DFT results

[r2SCAN+rVV10 with HSE06 band edges] orthorhombic InBr(010)/orthorhombic Ba2ZnSb2(010) interface: valence offset (film less substrate) = -0.68 eV, conduction offset (film less substrate) = 0.01 eV
[r2SCAN] cubic MgVRhIr [F-43m]: mean Bader charge (Mg) = 1.61 e, mean Bader charge (V) = 1.26 e, mean Bader charge (Rh) = -1.09 e, mean Bader charge (Ir) = -1.78 e
[r2SCAN+rVV10] Y3NTe3 [Pnma]: mean Bader basin volume (Y) = 15.9 Å³, mean Bader basin volume (N) = 17.6 Å³, mean Bader basin volume (Te) = 42.1 Å³
[r2SCAN+U+rVV10] trigonal TlMnSbI6 [P312]: electron density of states mass = 3.1 m_e, effective density of conduction states at 300 K = 1.4e+20 per cm³, distance to the next conduction band of its spin = 0.00 eV, hole mass = 2.5 m_e, hole density of states mass = 2.9 m_e, effective density of valence states at 300 K = 1.2e+20 per cm³
[r2SCAN] monoclinic SrAlSiN3 [Cc]: density = 4.19 g/cm³, energy above competing phases = 5 meV/atom, cohesive energy = 5.53 eV/atom [observed: SrAlSiN3 (orthorhombic, Cmc21): density 4.145 g/cm³ (calculated from X-ray cell)]
[r2SCAN] VAlAsO [P4/nmm]: quadrupole coupling size (Al) = 10.3 MHz, highest NQR line (Al) = 3.09 MHz, field gradient Vzz (As) = -7.19 ×10²¹ V/m², field gradient's asymmetry (As) = 0.00, quadrupole coupling size (As) = 54.1 MHz, highest NQR line (As) = 27.0 MHz
[r2SCAN] corundum Al2O3 [R-3c], La_i diffusion, q=+3 (remark: r2SCAN's barrier changed by -0.49 eV from the smaller supercell to the larger, so it may not be converged in the cell's size; In r2SCAN a form with the displaced host atom further from the guest, or the host further rearranged, lies up to 0.6 eV below the lowest compact form): migration barrier (in all three dimensions) = 4.33 eV
[r2SCAN+rVV10] orthorhombic Cs2Se3 [Cmc2_1]: electron mass (along a) = 0.28 m_e, electron mass (along c) = 0.52 m_e, electron mass (along b) = 3.4 m_e
[r2SCAN] D022 VPt3 [I4/mmm], -0.75% biaxial strain in the (100) plane: net magnetic moment = 0.26 μB per atom [observed: unstrained VPt3 (I4/mmm): saturation moment per atom 0.025 μB (4.2 K, high-field magnetization to 150 kOe)]
[r2SCAN+rVV10] monoclinic K2ReI4Cl2 [C2/m]: energy above hull = 15 meV/atom, cohesive energy = 3.09 eV/atom, density = 4.56 g/cm³, formation energy with spin-orbit coupling = -1.044 eV/atom
[HSE06+SOC] junction between InAs1−xSbx (x = 0.0625) and InxGa1−xAs (x = 0.8125), coherently strained to (001)-oriented GaSb: electron barrier from the first layer into the second = 0.014 eV, hole barrier from the first layer into the second = -0.001 eV, calculated first layer's gap = 0.208 eV, calculated second layer's gap = 0.221 eV
[r2SCAN] rhombohedral Sc3O3(AsO4) [R3m]: mean Bader charge (Sc) = 2.11 e, mean Bader charge (As) = 2.91 e, mean Bader charge (O) = -1.32 e